Calculated properties

β-GaN, Bi dopant on a Ga site, site fraction 1/27 by r2SCAN → unit-cell edge length a 4.536 angstrom, mean dopant-site bond length (CN = 4) 2.251 angstrom, per-atom volume change ΔV/V$_0$ 2.588 %
AuAg$_2$S$_2$ (C2/m) by PBEsol → unit-cell edge length a 12.50 angstrom, b lattice parameter 4.840 angstrom, c lattice constant 7.297 angstrom, calculated density 7.694 g/cm3, mean nearest-neighbor separation 2.376 angstrom, β angle of the conventional unit cell 111.1 deg
B2 RhGa by PBE → unit-cell edge length a 3.038 angstrom [experimental value: a = 3.01 Å (CsCl type)]
SnPtS$_3$Te (P3m1) by r2SCAN+rVV10 → unit-cell edge length a 3.688 angstrom, c lattice constant 11.70 angstrom, calculated density 6.476 g/cm3, mean nearest-neighbor separation 2.554 angstrom
Ni$_2$Ge (P6$_3$/mmc), Mn dopant on a Ni site (11-fold site), site fraction 1/24 by PBEsol → unit-cell edge length a 3.982 angstrom, c lattice constant 5.006 angstrom, mean dopant-site bond length (CN = 11) 2.534 angstrom, per-atom volume change ΔV/V$_0$ 0.343 %
CoPt$_3$ (Pm$\bar{3}$m) by MS2 → unit-cell edge length a 3.843 angstrom [experimental value: a = 3.831 Å (ordered Cu3Au type)]
CuAsSe$_2$ (Pnma), Mn dopant on a Cu site, with 6.25% manganese by r2SCAN+D3(BJ) → unit-cell edge length a 6.159 angstrom, b lattice parameter 3.862 angstrom, c lattice constant 14.73 angstrom, mean dopant-site bond length (CN = 4) 2.488 angstrom, per-atom volume change ΔV/V$_0$ 1.140 %
Sc$_2$Zr$_2$CoNiZn$_2$ (I4mm), under 2 GPa by r2SCAN → unit-cell edge length a 4.529 angstrom, c lattice constant 13.08 angstrom, calculated density 6.448 g/cm3, mean nearest-neighbor separation 2.733 angstrom, distance from nickel to the closest atom in its first coordination shell 2.719 angstrom, longest Ni–neighbour distance in the first coordination sphere 2.757 angstrom
WMo$_3$S$_4$Te$_4$ (P$\bar{6}$m2) by r2SCAN+rVV10 → unit-cell edge length a 3.339 angstrom, c lattice constant 26.74 angstrom
Zr$_2$Ir$_2$NiCuAl$_2$ (P$\bar{4}$m2) by r2SCAN → unit-cell edge length a 4.419 angstrom, c lattice constant 6.280 angstrom
LiN3 (C2/m) by MS2 → unit-cell edge length a 5.543 angstrom, b lattice parameter 3.295 angstrom, c lattice constant 4.854 angstrom, angle between the a and c axes 105.43 deg [experimental value: a = 5.627, b = 3.319, c = 4.979 Å (on the paper's own axes)]
Ba2TcH7 (Cm) by PBEsol → unit-cell edge length a 7.922 angstrom, b lattice parameter 8.576 angstrom, c lattice constant 5.659 angstrom, calculated density 4.587 g/cm3, mean nearest-neighbor separation 1.883 angstrom, β angle of the conventional unit cell 134.4 deg
ordered Sn$_{0.875}$Ge$_{0.125}$ (I$\bar{4}$2m) by PBEsol → unit-cell edge length a 8.105 angstrom, c lattice constant 6.306 angstrom, calculated density 7.244 g/cm3, mean nearest-neighbor separation 2.902 angstrom
PtS (P4$_2$/mmc) by PBE → unit-cell edge length a 3.536 angstrom, c lattice constant 6.108 angstrom [experimental value: a = 3.47, c = 6.11 Å (X-ray powder diffraction)]
Cd$_3$Hg$_2$ZnTe$_6$ (Cm), biaxial ε$_∥$ = +1.5%, (001) plane by r2SCAN → unit-cell edge length a 20.27 angstrom, b lattice parameter 4.657 angstrom, c lattice constant 9.090 angstrom, calculated density 6.247 g/cm3, mean nearest-neighbor separation 2.789 angstrom, distance from zinc to the closest atom in its first coordination shell 2.673 angstrom
Cs$_2$CO$_3$ (P2$_1$/c) by HSEsol → unit-cell edge length a 6.033 angstrom, b lattice parameter 9.967 angstrom, c lattice constant 8.246 angstrom, angle between the a and c axes 97.03 deg
Na$_2$TlPS$_4$ (I$\bar{4}$2m) by r2SCAN → unit-cell edge length a 7.042 angstrom, c lattice constant 8.054 angstrom, calculated density 3.406 g/cm3, mean nearest-neighbor separation 2.389 angstrom
Si7C (Pm), at 5 GPa by r2SCAN → unit-cell edge length a 5.960 angstrom, b lattice parameter 3.565 angstrom, c lattice constant 6.245 angstrom, calculated density 2.611 g/cm3, mean nearest-neighbor separation 2.109 angstrom, distance from carbon to the closest atom in its first coordination shell 1.919 angstrom
KBa$_2$TlI$_6$ (R3) by r2SCAN → unit-cell edge length a 8.870 angstrom, c lattice constant 23.14 angstrom, calculated density 4.042 g/cm3, mean nearest-neighbor separation 3.455 angstrom
ZnCN$_2$ (I$\bar{4}$2d), under 6 GPa by HSE06 → unit-cell edge length a 8.391 angstrom, c lattice constant 5.521 angstrom, calculated density 3.602 g/cm3, mean nearest-neighbor separation 1.397 angstrom, distance from zinc to the closest atom in its first coordination shell 1.946 angstrom, longest Zn–neighbour distance in the first coordination sphere 2.004 angstrom [experimental value: ZnCN2 (I-42d) at ambient pressure: a = 8.805, c = 5.433 Å (single crystal, 293 K, single-crystal X-ray diffraction)]
YCu$_2$ (Imma) by HSEsol → unit-cell edge length a 4.408 angstrom, b lattice parameter 6.724 angstrom, c lattice constant 7.075 angstrom [experimental value: a = 4.308, b = 6.891, c = 7.303 Å (diffraction, on the paper's own axes)]
Sn$_2$PSe$_2$ (R$\bar{3}$m), -1.6% strain applied along the [11$\bar{2}$0] axis by r2SCAN+D3(BJ) → unit-cell edge length a 3.863 angstrom, c lattice constant 28.26 angstrom, calculated density 5.875 g/cm3, mean nearest-neighbor separation 2.709 angstrom, distance from tin to the closest atom in its first coordination shell 2.701 angstrom, longest Sn–neighbour distance in the first coordination sphere 2.766 angstrom
Ti$_6$NbAl$_5$ (Cmmm), biaxial ε$_∥$ = +2.4%, (010) plane by r2SCAN → unit-cell edge length a 4.630 angstrom, b lattice parameter 13.42 angstrom, c lattice constant 6.495 angstrom, calculated density 4.237 g/cm3, mean nearest-neighbor separation 2.722 angstrom, distance from titanium to the closest atom in its first coordination shell 2.683 angstrom
LaMo$_2$Si$_2$C (P4/mmm), N dopant on a C site, with 25% nitrogen by r2SCAN → unit-cell edge length a 4.225 angstrom, c lattice constant 5.478 angstrom, mean dopant-site bond length (CN = 4) 2.123 angstrom, per-atom volume change ΔV/V$_0$ -0.546 %